crystal  symmetry  case  observed  functional  remark  result
NiSnF6  R-3  -  -  MACE-MPA-0 (machine-learned potential)  -  frequency of the lowest Γ-point optical mode (negative values denote imaginary frequencies) 119.2 1/cm
In2GaAl3As6  P31m  Tl_Al defect, 1 in every 9 substituted  -  r²SCAN  -  a-axis length 7.143 Å; c lattice constant 6.778 Å; average distance from the dopant site to its 4 nearest neighbors 2.681 Å; per-atom volume change ΔV/V0 1.542 %
BaAg2NbS4  I222  -  -  HSE  -  heat of formation -1.0 eV atom⁻¹
CsCuScS3  Cmcm  -  -  r²SCAN  -  calculated band-gap energy 0.0 eV
K4GeO4  P-1  -  -  r²SCAN  -  high-frequency dielectric constant 2.59; ε_ionic 4.86; refractive index n 1.61; birefringence Δn 0.013; reflectivity below the band gap 0.055; electronic polarisability 13.6 Å³ per formula unit
Sr2CuGa  P21/m  -  -  r²SCAN  -  unscreened Drude plasma energy 2.38 eV; unscreened plasma energy (minimum over polarisation directions) 1.27 eV; lowest plasmon energy 10.03 eV; plasmonic FOM (−Re ε/Im ε) at 633 nm 0.36; solar-weighted absorptance of an optically thick sample 44 %; visible transmittance T_vis at a film thickness of 10 nm 46 %
tetragonal Cu2CdSiTe4 (001)/tetragonal Bi2O2Se (101)  -  -  -  r2SCAN+rVV10 with HSE06 band edges  -  barrier height for holes going from Cu2CdSiTe4 to Bi2O2Se 1.05 eV; barrier height for electrons going from Bi2O2Se to Cu2CdSiTe4 1.24 eV
CaAl2S4  Cccm  temperature: 300 K  -  r²SCAN  -  lattice thermal conductivity along the a axis within a single 100 nm grain 5.0 W/m·K; grain-interior phonon thermal conductivity parallel to b at 100 nm grain size 1.7 W/m·K; κL along c in a single 100 nm grain 1.4 W/m·K
EuI2  Pnma  -  EuI2 (P21/c): formation enthalpy = -574.6 kJ/mol (298 K, Knudsen effusion); EuI2 (phase not stated): density = 5.5 g/cm³ (298 K)  r2SCAN+rVV10  -  energy above hull (E_hull) 0.0 meV per atom; cohesive energy 3.62 eV atom⁻¹; density ρ 5.53 g/cm3; formation enthalpy with spin-orbit coupling -1.833 eV atom⁻¹
VB2  I41/amd  -  VB2 (AlB2 type, P6/mmm): resistivity = 23 μΩ cm  r²SCAN  -  intrinsic resistivity at 300 K 13 μΩ cm
LaBrClI  P-1  -  -  HSE  -  calculated direct band gap 3.993 eV
PbBi2Te4  R-3m  temperature: 600, bands: hse06, carriers: holes, doping: 19  -  AMSET without the carriers' screening of phonons (r2SCAN's bands fitted to HSE06's, with spin-orbit coupling)  -  Fröhlich scattering fraction for holes in the impurity-free crystal at 600 K 74 %; intrinsic hole–polar-phonon scattering rate at 600 K 84.7 per ps; p-type conductivity at p = 10¹⁹ cm⁻³ and 600 K (AMSET) 182 S/cm; AMSET thermopower at 600 K for 10¹⁹ cm⁻³ hole doping 258 μV K⁻¹
BaMgCu2  P63/mmc  -  -  r²SCAN  -  unscreened Drude plasma energy 4.46 eV; unscreened plasma energy (minimum over polarisation directions) 3.35 eV; lowest plasmon energy 8.06 eV; plasmonic FOM (−Re ε/Im ε) at 633 nm 1.0; solar-weighted absorptance of an optically thick sample 36 %; visible transmittance T_vis at a film thickness of 10 nm 50 %
ZrNi2Si2  I4/mmm  +2.4% biaxial strain in the (001) plane  -  r²SCAN  without LO-TO splitting  top zone-centre optical mode 481 1/cm
Ag2ZnCd  I-4m2  -  -  r2SCAN+D3(BJ)  -  DOS near EF (about ±0.2 eV) 0.235 states/eV per atom; mean Fermi speed 13.09 10⁵ m/s
SO3  P21/c  p-type transport  -  r2SCAN + SOC  -  Seebeck coefficient (1e+18 cm⁻³ doping, 900 K) 835 μV K⁻¹; Seebeck coefficient (1e+19 cm⁻³ doping, 900 K) 636 μV K⁻¹; Seebeck coefficient (1e+20 cm⁻³ doping, 900 K) 438 μV K⁻¹; Seebeck coefficient (1e+21 cm⁻³ doping, 900 K) 243 μV K⁻¹
cubic YSe (100) on top of tetragonal Bi2O2Te (112)  -  -  -  r2SCAN+rVV10  -  shortest distance across the interface 2.04 Å
Ag5Cu3  R-3m  -  -  BEEF-vdW  -  DOS near EF (about ±0.4 eV) 0.306 states/eV per atom
Sc2V3O8  P-1  -  -  r2SCAN+U  -  pressure coefficient dω/dp of the highest optical phonon 4.5 cm-1/GPa; mode Grüneisen parameter of the highest-frequency phonon 1.20; minimum mode Grüneisen parameter for frequencies at or above 50 cm-1 0.58; volumetric elastic modulus 187 GPa
InGaZnO4  P2/m  Si_Ga–Al_Zn center, atomically ordered alloy  -  HSE  -  magnetic moment (q = +2) 0 μB
Zr4AgAu3  P4mm  -  -  r²SCAN  -  average Bader volume of Zr 17.5 Å^3; average Bader volume of Ag 20.0 Å^3; average Bader volume of Au 23.1 Å^3
tetragonal MoSi2 (101) on top of hexagonal MoSe2 (0001), lattice match 2  -  -  -  r2SCAN+rVV10  this method failed a lab check: work of separation  separation work 0.358 J m⁻²
Nb3Ru  Pm-3n  -  -  r2SCAN+rVV10  -  DOS near EF (about ±0.2 eV) 0.663 states/eV per atom
AlB2N3  P63mc  under 4 GPa pressure  -  GGA-PBEsol  without LO-TO splitting  top zone-centre optical mode 1251 1/cm